Computed values

compound, symmetry, system, method, remark, result, experiment
La2Pt4Ge3Bi, P-4m2, -, r2SCAN meta-GGA, -, energy above hull (E_hull) 91 meV atom⁻¹; cohesive energy (E_coh) 5.35 eV/atom; Fermi-level density of states 0.56 per eV per atom; bare Sommerfeld coefficient 13.2 mJ/(mol K²); D_calc 11.81 g/cm^3; formation energy with SOC -0.865 eV/atom, -
Rh2NiAl, Fm-3m, "(110) surface, 8.3 Å film", PBEsol+DMFT, -, electronic specific heat coefficient C_el/T 23.896 mJ/(mol K²), -
L12 TiAl3, -, +4.5% [110]/[001] shear strain, PBEsol+DMFT, -, electronic specific heat coefficient C_el/T 6.044 mJ/(mol K²), -
ZrTeS, P63mc, -, r2SCAN+rVV10, -, energy above hull (E_hull) 10 meV atom⁻¹; cohesive energy (E_coh) 5.27 eV/atom; Fermi-level density of states 0.04 per eV per atom; bare Sommerfeld coefficient 0.30 mJ/(mol K²); D_calc 5.10 g/cm^3; formation energy with SOC -1.414 eV/atom, -
Al2SeS2, "C2/m, monoclinic", -, r2SCAN+rVV10, -, Cv (T = 50 K) 23.5 J/(mol K); Cv (T = 100 K) 56.0 J/(mol K); Cv (T = 200 K) 93.0 J/(mol K); Cv (T = 298 K) 108.0 J/(mol K); Cv (T = 600 K) 120.0 J/(mol K); Cv (T = 1000 K) 123.0 J/(mol K), -
Mn2Pd5As, Pbam, -, r2SCAN meta-GGA, -, energy above hull (E_hull) 20 meV atom⁻¹; cohesive energy (E_coh) 4.18 eV/atom; Fermi-level density of states 0.40 per eV per atom; bare Sommerfeld coefficient 7.60 mJ/(mol K²); D_calc 9.90 g/cm^3, -
Ba2LaPt, "P4/nmm, tetragonal", -, r2SCAN meta-GGA, -, energy above hull (E_hull) 4 meV atom⁻¹; cohesive energy (E_coh) 4.05 eV/atom; Fermi-level density of states 0.55 per eV per atom; bare Sommerfeld coefficient 5.20 mJ/(mol K²); D_calc 5.49 g/cm^3; formation energy with SOC -0.608 eV/atom, -
TiTaCN(11-20) slab, "R3m, rhombohedral", film 6.1 angstroms in thickness, PBEsol+DMFT, -, electronic specific heat coefficient C_el/T 4.784 mJ/(mol K²), -
Pd3AgSe, "Pa-3, cubic", -, r2SCAN meta-GGA, -, energy above hull (E_hull) 4 meV atom⁻¹; cohesive energy (E_coh) 3.73 eV/atom; Fermi-level density of states 0.28 per eV per atom; bare Sommerfeld coefficient 3.25 mJ/(mol K²); D_calc 10.22 g/cm^3, -
Sc4Ag, "C2/m, monoclinic", -, r2SCAN meta-GGA, -, energy above hull (E_hull) 65 meV atom⁻¹; cohesive energy (E_coh) 3.85 eV/atom; Fermi-level density of states 1.06 per eV per atom; bare Sommerfeld coefficient 12.45 mJ/(mol K²); D_calc 4.13 g/cm^3, -
CaFe2Si2, "I4/mmm, tetragonal", "under uniaxial strain of -3% in the [001] direction, other dimensions fixed", PBEsol+DMFT, -, electronic specific heat coefficient C_el/T 15.355 mJ/(mol K²), -
Ba2ZnO3, C2/c, -, r2SCAN meta-GGA, -, vibrational entropy at 50 K 19.8 J/(mol K); vibrational entropy at 100 K 60.0 J/(mol K); vibrational entropy at 200 K 129.0 J/(mol K); vibrational entropy at 298 K 178.8 J/(mol K); vibrational entropy at 600 K 276.6 J/(mol K); vibrational entropy at 1000 K 351.6 J/(mol K), -
SiPd2, "I4/mmm, tetragonal", -, PBEsol+DMFT, -, electronic specific heat coefficient C_el/T 2.064 mJ/(mol K²), SiPd2 (P-62m): Sommerfeld coefficient 1.659 mJ/(mol K²) (low-temperature specific heat)
SrSn4(PO4)6, "R-3, rhombohedral", -, r2SCAN meta-GGA, -, Cv (T = 50 K) 94 J/(mol K); Cv (T = 100 K) 234 J/(mol K); Cv (T = 200 K) 441 J/(mol K); Cv (T = 298 K) 567 J/(mol K); Cv (T = 600 K) 749 J/(mol K); Cv (T = 1000 K) 822 J/(mol K), -
CaNbF6, C2/m, -, r2SCAN meta-GGA, -, vibrational entropy at 50 K 33.6 J/(mol K); vibrational entropy at 100 K 86.4 J/(mol K); vibrational entropy at 200 K 176.0 J/(mol K); vibrational entropy at 298 K 240.8 J/(mol K); vibrational entropy at 600 K 369.6 J/(mol K); vibrational entropy at 1000 K 468.8 J/(mol K), -
"doubly substituted Cu10Sn3 (Cu → Pt at 6 of 20 Cu sites, Sn → Bi at 1 of 6 Sn sites)", -, -, r2SCAN meta-GGA, it fails the test of stability, volumetric change from elements to compound -8.67 %; enthalpy of formation -0.168 eV/atom; energy above competing phases 0.11 eV/atom, -
SrIr2As2, I4/mmm, -, r2SCAN meta-GGA, -, energy above hull (E_hull) 29 meV atom⁻¹; cohesive energy (E_coh) 5.05 eV/atom; Fermi-level density of states 0.41 per eV per atom; bare Sommerfeld coefficient 4.85 mJ/(mol K²); D_calc 10.22 g/cm^3; formation energy with SOC -0.673 eV/atom, -
Ti2FeIrCo2Al2, "P-4m2, tetragonal", -, PBEsol+DMFT, -, electronic specific heat coefficient C_el/T 24.416 mJ/(mol K²), -
Co2Al2Ge, "P-3m1, trigonal", -, r2SCAN meta-GGA, -, energy above hull (E_hull) 122 meV atom⁻¹; cohesive energy (E_coh) 4.41 eV/atom; Fermi-level density of states 0.59 per eV per atom; bare Sommerfeld coefficient 6.95 mJ/(mol K²); D_calc 6.14 g/cm^3, -
Sc6Sn2O, "P-3m1, trigonal", -, r2SCAN meta-GGA, -, energy above hull (E_hull) 6 meV atom⁻¹; cohesive energy (E_coh) 4.89 eV/atom; Fermi-level density of states 0.56 per eV per atom; bare Sommerfeld coefficient 11.88 mJ/(mol K²); D_calc 4.84 g/cm^3; formation energy with SOC -1.160 eV/atom, -
SiTe, "R-3m, rhombohedral", -, r2SCAN+rVV10, -, energy above hull (E_hull) 132 meV atom⁻¹; cohesive energy (E_coh) 3.61 eV/atom; Fermi-level density of states 0.08 per eV per atom; bare Sommerfeld coefficient 0.36 mJ/(mol K²); D_calc 5.02 g/cm^3; formation energy with SOC 0.058 eV/atom, -
Sc5MnCo6, "Immm, orthorhombic", -, r2SCAN meta-GGA, -, energy above hull (E_hull) 48 meV atom⁻¹; cohesive energy (E_coh) 4.55 eV/atom; Fermi-level density of states 0.41 per eV per atom; bare Sommerfeld coefficient 11.6 mJ/(mol K²); D_calc 5.97 g/cm^3, -
MnNi2AuN, "P4/mmm, tetragonal", -, r2SCAN meta-GGA, -, energy above hull (E_hull) 0.0 meV atom⁻¹; cohesive energy (E_coh) 4.42 eV/atom; Fermi-level density of states 0.42 per eV per atom; bare Sommerfeld coefficient 4.95 mJ/(mol K²); D_calc 10.97 g/cm^3; formation energy with SOC -0.275 eV/atom, -
Sc3Ni2IrAl3, "P-62m, hexagonal", -, r2SCAN meta-GGA, -, energy above hull (E_hull) 77 meV atom⁻¹; cohesive energy (E_coh) 5.09 eV/atom; Fermi-level density of states 0.77 per eV per atom; bare Sommerfeld coefficient 16.47 mJ/(mol K²); D_calc 5.90 g/cm^3; formation energy with SOC -0.721 eV/atom, -
Y2TeS, R3m, -, r2SCAN+rVV10, -, energy above hull (E_hull) 15 meV atom⁻¹; cohesive energy (E_coh) 5.53 eV/atom; Fermi-level density of states 0.09 per eV per atom; bare Sommerfeld coefficient 0.84 mJ/(mol K²); D_calc 5.67 g/cm^3; formation energy with SOC -1.962 eV/atom, -
lizardite-2H1 (Mg3Si2O5(OH)4), -, -, r2SCAN+rVV10, -, vibrational entropy at 50 K 7 J/(mol K); vibrational entropy at 100 K 34 J/(mol K); vibrational entropy at 200 K 122 J/(mol K); vibrational entropy at 298 K 214 J/(mol K); vibrational entropy at 600 K 439 J/(mol K); vibrational entropy at 1000 K 635 J/(mol K), Mg3Si2O5(OH)4 (serpentine): standard entropy 222.2 J/(mol K) (298 K)
Mg2Ag5Au, "Pbam, orthorhombic", -, r2SCAN meta-GGA, -, energy above hull (E_hull) 25 meV atom⁻¹; cohesive energy (E_coh) 2.84 eV/atom; Fermi-level density of states 0.30 per eV per atom; bare Sommerfeld coefficient 5.60 mJ/(mol K²); D_calc 9.35 g/cm^3; formation energy with SOC -0.195 eV/atom, -
NaPb2Fe2N3, "C2/c, monoclinic", -, PBEsol+DMFT, -, electronic specific heat coefficient C_el/T 13.712 mJ/(mol K²), -
AuZnGe, "F-43m, cubic", -, r2SCAN meta-GGA, -, energy above hull (E_hull) 97 meV atom⁻¹; cohesive energy (E_coh) 2.98 eV/atom; Fermi-level density of states 0.27 per eV per atom; bare Sommerfeld coefficient 1.92 mJ/(mol K²); D_calc 9.92 g/cm^3; formation energy with SOC -0.081 eV/atom, -
Sc2RhIrIn4, "Amm2, orthorhombic", -, r2SCAN meta-GGA, -, energy above hull (E_hull) 57 meV atom⁻¹; cohesive energy (E_coh) 4.38 eV/atom; Fermi-level density of states 0.48 per eV per atom; bare Sommerfeld coefficient 9.12 mJ/(mol K²); D_calc 8.62 g/cm^3; formation energy with SOC -0.601 eV/atom, -
hexagonal MoP, -, +3.6% [11-20]/[0001] shear strain, PBEsol+DMFT, -, electronic specific heat coefficient C_el/T 2.000 mJ/(mol K²), "MoP (P-6m2): Sommerfeld coefficient 2.38 mJ/(mol K²) (from the heat capacity, on a single crystal)"
SrAg2Al, "P63/mmc, hexagonal", -, r2SCAN meta-GGA, -, energy above hull (E_hull) 35 meV atom⁻¹; cohesive energy (E_coh) 3.04 eV/atom; Fermi-level density of states 0.46 per eV per atom; bare Sommerfeld coefficient 4.36 mJ/(mol K²); D_calc 5.57 g/cm^3, -